DFT results

Compound, Space group, Case, observed, Functional, Remark, Result
spinel hafnium(IV) nitride, -, temp. 300 K, -, DFT (r2SCAN), -, phonon thermal conductivity (κph) 12 W/m-K; phonon thermal conductivity of the isotopically pure crystal 12 W/m-K; lattice thermal conductivity κL for 100 nm grains 6.4 W/m-K; lattice thermal diffusivity 5.1 mm²/s; heat capacity at constant volume (Cv) 2.39 MJ/(m³ K); specific-heat-weighted anharmonic phonon linewidth in percent of frequency 1.8
AlMo2Si3, "P3112, No. 151", (10-10) slab, -, DFT (r2SCAN), -, E_surf 2.3 J/m^2
NaHF2 (01-12) on WSe2 (0001), -, -, -, r²SCAN+rVV10 with HSE06 band edges, -, valence band lineup (film measured from the substrate) -4.78 eV; conduction band lineup (film measured from the substrate) 3.22 eV
AuAsTe4, C2/m, -, -, DFT-PBEsol, without LO-TO splitting, highest Γ-point phonon frequency 158 cm-1
pyrochlore calcium pyrotantalate, -, Ca 2p3/2 core level, -, hybrid DFT (HSE06), -, core-level binding energy referenced to the VBM 343.39 eV
Fe2CoPt2Ni, P4mm, -, -, MACE-MPA-0 (machine-learned potential), -, heat of formation -0.1 eV atom⁻¹
Y3Cu2Ag, P4/mmm, -, -, DFT (r2SCAN), -, CIE 1976 lightness 70; CIELAB a* 4; CIE b* 8; chroma in the CIE L*a*b* colour space 9
TlAsO3, "P-31c, No. 163", -, -, r²SCAN+rVV10, -, effective mass of conduction electrons within the a–b plane 0.50 m0; electron effective mass along c 1.4 m0
L12 PtFe3, Pm-3m, -, volume = 14.49 Å³/atom (diffraction), PET-OMat-S (machine-learned potential), -, atomic volume 13 A^3/atom
6-manganese tetraphosphide, -, -, -, r²SCAN+SOC, "The undoped crystal's own electrons and holes change the coefficient by 10 μV/K or more up to 10¹⁸ per cm³ at 600 K and up to 10¹⁹ at 900 K, and the second set's often at heavier doping and lower temperature too. Those values hang on the gap, and on giving electrons and holes the same relaxation time. r2SCAN usually makes a gap too narrow", number density of carriers of each sign without doping at 600 K 4.7e+17 cm⁻³; number density of carriers of each sign without doping at 900 K 9.2e+18 cm⁻³
IrLa2CaSr, "P4/mmm, No. 123", -, -, DFT (r2SCAN), -, magnitude of the Ca quadrupole coupling constant 6.21 MHz; highest Ca NQR frequency 1.33 MHz
CaSbS3, "Pnma, No. 62", -, -, DFT (r2SCAN), -, Sb–S nearest-neighbor distance 2.47 angstrom; Ca–S nearest-neighbor distance 2.98 angstrom
ZnSnSb2, I-42d, +2.4% biaxial strain in the (001) plane, -, DFT (r2SCAN), -, atomic volume 32 A^3/atom
zinc-blende cadmium sulphide, "F-43m, No. 216", Cd_i, -, r²SCAN with HSE06 band edges, further charges may be stable, E(+/2+) - E_VBM 2.00 eV; E_CBM - E(+/2+) 0.11 eV; E(0/+) - E_VBM 2.08 eV; E_CBM - E(0/+) 0.03 eV
CdPb3Se4, "C2/m, No. 12", "(010) biaxial strain, ε = -2.25%", -, GFN1-xTB (tight binding), -, atomic volume 25 A^3/atom
ScPdAl3, Pnma, -, -, DFT (r2SCAN), -, Sc 3d orbital occupancy per atom 1.8; centroid of the occupied Sc 3d PDOS (EF = 0) -1.54 eV; Pd 4d orbital occupancy per atom 9.3; centroid of the occupied Pd 4d PDOS (EF = 0) -4.56 eV; Al 3p orbital occupancy per atom 2.3; centroid of the occupied Al 3p PDOS (EF = 0) -3.34 eV
NaGaS2, I-42d, -, -, DFT (r2SCAN), -, lowest zone-center optical phonon frequency (negative if imaginary) 92.33 cm-1; mean clamped-ion dielectric constant 4.275; direction-averaged n(0) 2.067; birefringence (ne − no) 0.000
Cu2B2O5, "C2/m, No. 12", (100) slab, -, r²SCAN+U+rVV10, -, E_surf 0.4 J/m^2
GaPt6W, "P4/mmm, No. 123", -, -, DFT (LDA), -, heat of formation -0.3 eV atom⁻¹
Al5Ga2As7, "R3m, No. 160", -, -, DFT-PBEsol, -, heat of formation -0.4 eV atom⁻¹
"InAs0.75P0.25–In0.25Al0.75Sb heterointerface, (001) orientation, at the in-plane lattice constant of InP0.625Sb0.375", -, -, -, HSE06+SOC, -, conduction band lineup (second layer measured from the first layer) 1.30 eV; valence band lineup (first layer measured from the second layer) -0.410 eV; calculated energy gap of the first layer 0.402 eV; calculated energy gap of the second layer 1.29 eV
PbRbIBr2, "P4/mbm, No. 127", -, -, r²SCAN+rVV10, -, average volume of rubidium atoms by Bader partitioning 32.8 Å3; average volume of lead atoms by Bader partitioning 24.8 Å3; average volume of iodine atoms by Bader partitioning 56.5 Å3; average volume of bromine atoms by Bader partitioning 42.6 Å3
Mo2WSe2Te4, "P-6m2, No. 187", -, -, DFT (r2SCAN), doubtful: it includes the strain energy of another functional's geometry, heat of formation -0.4 eV atom⁻¹
CuSO4 (copper(II) sulfate), "P21/m, No. 11", temp. 300 K, -, r²SCAN+rVV10, -, median heat-carrier speed in the most thermally conductive direction 1.9 km s⁻¹; median relaxation time of heat-carrying phonons along the highest-κ direction 3.2 ps
RbTlB2F8, "R-3m, No. 166", -, -, r²SCAN shifted to the HSE06 gap+SOC, -, n∞ 1.46; optical dielectric constant 2.14; index of refraction n for 589 nm light 1.47; optical birefringence (λ → ∞) 0.001; birefringence at a wavelength of 589 nm 0.002; Vd 59
HgYKSe3, "Cmcm, No. 63", -, -, r²SCAN+rVV10 shifted to the HSE06 gap, -, calculated onset–gap separation (E_onset − E_gap) 0.10 eV; direct-transition absorption onset at α = 10 × 10⁴ cm⁻¹ 3.24 eV; 589 nm absorption coefficient due to k-conserving transitions 0.00 per μm; ideal solar cell efficiency for a 0.5 μm thick absorber with direct absorption only 15.9 %
ordered Zr0.5Ti0.5S3, "Pm, No. 6", temp. 300 K, -, r²SCAN+rVV10, -, phonon thermal conductivity (κph) 6.8 W/m-K; phonon thermal conductivity of the isotopically pure crystal 6.8 W/m-K; lattice thermal conductivity κL for 100 nm grains 4.6 W/m-K; lattice thermal diffusivity 3.7 mm²/s; heat capacity at constant volume (Cv) 1.84 MJ/(m³ K); specific-heat-weighted anharmonic phonon linewidth in percent of frequency 2.7
UHgTl2Br6, "P1, No. 1", -, -, r²SCAN+U, -, electron effective mass along an axis tilted 10 degrees from [1−10] 21 m0
Rb4Y3USe8, R-3m, -, -, r²SCAN+rVV10, -, average Rb Bader charge 0.79 e; average Y Bader charge 1.97 e; average U Bader charge 1.86 e; average Se Bader charge -1.36 e
Pt3PdMn2, "Pmc21, No. 26", -, -, DFT (r2SCAN), -, unscreened plasma frequency 3.36 eV; rms band velocity at the Fermi level 3.91 ×10⁵ m/s; ρ0 × λ 18.9 ×10⁻¹⁶ Ω m²; plasma frequency along the direction where it is lowest 2.52 eV; largest principal plasma frequency 4.07 eV; ρλ product along the best axis 13.8 ×10⁻¹⁶ Ω m²
C8H6N4O8, "P21/c, No. 14", -, -, r²SCAN+rVV10, -, energy above the convex hull 668 meV atom⁻¹; crystal binding energy relative to isolated atoms 4.67 eV atom⁻¹; ρ 1.74 g/cm3
InVTi2, "Fm-3m, No. 225", "double counting: fixed, bands: pbesol, kelvin: 600", -, "PBEsol+DMFT at 600 K with a fixed double counting, paramagnetic", -, charge gap of the paramagnetic DMFT solution 0.0 eV; ratio of the DMFT effective mass to the band mass 1.76; DMFT electronic specific heat coefficient per formula unit 33.7 mJ/(mol K²); largest long-lived local moment along one axis in paramagnetic DMFT 1.14 μB; largest instantaneous local magnetic moment along one axis from DMFT 2.10 μB